Computed values

crystal; space group; system; method; result; measured
scheelite-type KRuO4; -; -; DFT (r2SCAN); density 3.37 g/cm³; density = 3.32 g/cm³
argutite (GeO2); -; +1.6% strain along the [100] axis, no transverse cell relaxation; DFT (PBEsol); "lowest optical phonon at the zone centre (negative if imaginary) 158.7 cm⁻¹; mean electronic relative permittivity 4.481; long-wavelength refractive index (mean over directions) 2.117"; "unstrained GeO2 (P42/mnm): electronic permittivity = 4.1 (in the basal plane); unstrained GeO2 (tetragonal, rutile, P42/mnm): refractive index = 2.05"
NaVMoCl6; P312; -; r2SCAN+U+rVV10; "largest atomic moment 2.50 μB; magnetisation 0.31 T"; -
BaGaSnH; P3m1; -; MACE-MPA-0 (machine-learned potential); lowest optical phonon at the zone centre (negative if imaginary) 86.70 cm⁻¹; -